Formula & Space group & Case & Functional & Remark & Result & lab value \\
\hline
Mn$_{0.5}$Ni$_{0.5}$TiO$_{3}$ & R$\bar{3}$, #148 & disordered solid solution & HSE06 & - & calculated band gap 3.20 eV & - \\
Hf2AlSiGe & Imm2 & - & PBEsol & without LO-TO splitting & highest Γ-point phonon frequency 427 cm⁻¹ & - \\
Ca(BF4)2 & C2/m & - & r²SCAN & - & mean atomic volume 12.8 Å³/atom & Ca(BF4)2 (Pbca): volume 12.56 Å³/atom (diffraction) \\
Ga4AlP4Sb & Imm2 & -2% biaxial strain in the (001) plane & GFN1-xTB (tight binding) & - & lowest optical-branch frequency at the BZ center (negative for an imaginary mode) 30.54 cm⁻¹ & - \\
MgN$_{2}$ & R$\bar{3}$m, #166 & spin-orbit: if heavy & isotropic Eliashberg theory in r²SCAN & - & r2SCAN-based isotropic Migdal–Eliashberg critical temperature corrected for spin-orbit interaction where applicable 3.1 K & - \\
SiSb4Te7 & P-3m1 & +2.4% biaxial strain in the (0001) plane, other dimensions held & HSE06 & - & calculated smallest direct gap 0.579 eV & - \\
arsenopyrite-type RhP2 & P21/c & S on P's site, site 4e at 0.34 0.62 0.13, in the growth that favours it most & r²SCAN with HSE06 band edges & further charges may be stable & formation energy in the +1 charge state with the Fermi level at the valence band maximum 0.12 eV; formation energy in the 0 charge state with the Fermi level at the valence band maximum 0.91 eV & - \\
CoTa$_{7}$ & Pm$\bar{3}$, #200 & - & OFR2 & - & D(E) averaged from about 0.2 eV below to about 0.2 eV above E$_{F}$ 0.971 states/eV per atom & - \\
HgAsP & P4$_{1}$2$_{1}$2, #92 & temperature: 600, bands: hse06, carriers: holes, doping: 19 & phonons at Γ and the response to a field (r²SCAN) & - & AMSET input static dielectric constant ε$_{0}$ 19.9; effective polar phonon frequency in energy units 9 meV & - \\
AgPuI4 & P2/m & - & r²SCAN+rVV10 & - & b-axis hole mass m$_{h}$,b 0.60 m₀; hole effective mass at 21° from the c* axis 2.0 m₀; hole eff. mass (21° from a) 3.0 m₀ & - \\
Mn$_{3}$F$_{8}$ & Cc, #9 & - & r²SCAN+U+rVV10 & - & energy above the ground-state hull 99 meV per atom; volumetric mass density 3.66 g/cm^3 & - \\
CoTiN & P4/nmm & j: 0.4, double counting: fixed, bands: r2scan, kelvin: 600 & r²SCAN+DMFT at 600 K with J = 0.4 eV and a fixed double counting, paramagnetic & - & E$_{g}$ (DMFT, paramagnetic) 0.0 eV; largest PM-state long-lived site magnetic moment along one axis calculated with DMFT 0.64 μB; maximum DMFT instantaneous local moment √⟨m_z²⟩ 1.44 μB & - \\
NpSr$_{2}$CsO$_{5}$ & Immm, #71 & - & r²SCAN & - & electron effective mass m$_{e}$* along the c direction 17 m₀; electron effective mass along the b axis 44 m₀ & - \\
Be$_{2}$NiB & Pnma, #62 & - & r²SCAN & - & calculated band gap 0.00 eV & - \\
CoZnF$_{6}$ & P$\bar{3}$1c, #163 & - & r²SCAN+U & - & paramagnetic Curie temperature θ$_{p}$ -8.8 K & - \\
CaSeO$_{3}$(1 0 0) & P2$_{1}$/c, #14 & - & band alignment in G0W0 (on r²SCAN's bands) & - & E$_{vac}$ − E$_{VBM}$ (G0W0, lowest-energy surface) 7.75 eV; electron affinity χ of the lowest-energy surface from G_0W_0 0.72 eV & - \\